DFT results

Compound, Symmetry, System, measured, Functional, Remark, Highest phonon wavenumber at q = 0 (without LO–TO splitting) [cm^-1]
B2 nickel monoaluminide, Pm-3m, -, -, DFT (LDA), without LO-TO splitting, 308
Na3PS4, Pmn21, -, "Na3PS4 (P-421c): highest zone-centre phonon 570 cm⁻¹ (powder, 100 K, Raman)", r2SCAN+rVV10, without LO-TO splitting, 563
AuAg2In, P3m1, -, -, DFT-PBEsol, without LO-TO splitting, 166
RuPdSi2, P4/mmm, -, -, DFT-PBEsol, without LO-TO splitting, 406
TaWCu2, Fm-3m, -, -, DFT (r2SCAN), without LO-TO splitting, 179
PbSb2O6-type CaSb2O6, P-31m, -, -, DFT-PBEsol, without LO-TO splitting, 648
NaGaBrCl3, Cm, -, -, r2SCAN+rVV10, without LO-TO splitting, 369
Cs3BiBr6, C2/c, -, -, r2SCAN+rVV10, without LO-TO splitting, 167
α-lithium aluminate, R-3m, under uniaxial strain of -1.5% in the [0001] direction, -, PET-OMat-S (machine-learned potential), without LO-TO splitting, 701
Ti3MoAl2N2, P3m1, -, -, MACE-MPA-0 (machine-learned potential), without LO-TO splitting, 517
TiSiC2, P3m1, -, -, MACE-MPA-0 (machine-learned potential), without LO-TO splitting, 637
open-framework silicon (Si24), -, under biaxial strain of -2.25% in the (001) plane, "unstrained Si (diamond, Fd-3m): highest zone-centre phonon 520.2 cm⁻¹ (single crystal, 298 K, Raman scattering)", PET-OMat-S (machine-learned potential), without LO-TO splitting, 538
Sn3SeS2, P21/c, -, -, DFT (r2SCAN), without LO-TO splitting, 283
2H-silicon carbide, -, under biaxial strain of -0.75% in the (10-10) plane, "unstrained SiC (3-layer polytype, F-43m): highest zone-centre phonon 795 cm⁻¹ (Raman)", DFT-PBEsol, without LO-TO splitting, 841